Computed values

| formula | space group | case | theory | remark | electron effective mass [m_e] | measured |
|---|---|---|---|---|---|---|
| SnLi₈O₆ | R3̄ | - | DFT-PBE | - | 0.61 | - |
| zinc-blende BP | - | strained +1.12% in shear between [110] and [001] | GFN1-xTB (tight binding) | doubtful | 0.52 | unstrained BP (zincblende, F-43m): electron mass = 0.67 m_e (300 K) |
| CrOCl | Pmmn | - | r2SCAN+U+rVV10 | - | 1.94 | - |
| ordered In₀.₅Al₀.₅P | P3m1 | lattice parameters set to GaAlP₂ values | DFT-PBE | - | 0.34 | - |
| ordered Ga₀.₅Al₁.₅O₃ | Pm | - | mBJ | - | 0.55 | - |
| ScAlN2 | P-4m2 | - | MS2 | - | 0.62 | - |
| ZrLi₂N₂ | P3̄m1 | +1.6% equibiaxial strain in (0001) | DFT-PBEsol | - | 0.81 | - |
| WMnN₂ | R3m | - | DFT-r2SCAN | - | 1.21 | - |
| K2PdCl6 | Fm-3m | - | DFT-r2SCAN | - | 0.82 | - |
| ordered Mg₀.₅Zn₀.₅O | P6̄m2 | -2% equibiaxial strain in (0001) | DFT-PBEsol | - | 0.25 | - |
| orthorhombic FeS₂ | - | - | DFT-PBEsol | - | 1.44 | - |
| 2H-ZnS | - | - | DFT-PBEsol | - | 0.17 | electron mass = 0.28 m_e (experimental value quoted from Madelung's 1992 compilation) |
| rock-salt MgS | - | - | LAK | - | 0.36 | - |
| ScInN2 | P4/nmm | - | DFT-PBEsol | - | 0.29 | - |
| Zn₂CaAs₂ | P3̄m1 | - | revTPSS | - | 0.19 | - |
| ordered Ga₀.₅Al₀.₅Sb | P4̄m2 | - | DFT-PBEsol | - | 0.11 | - |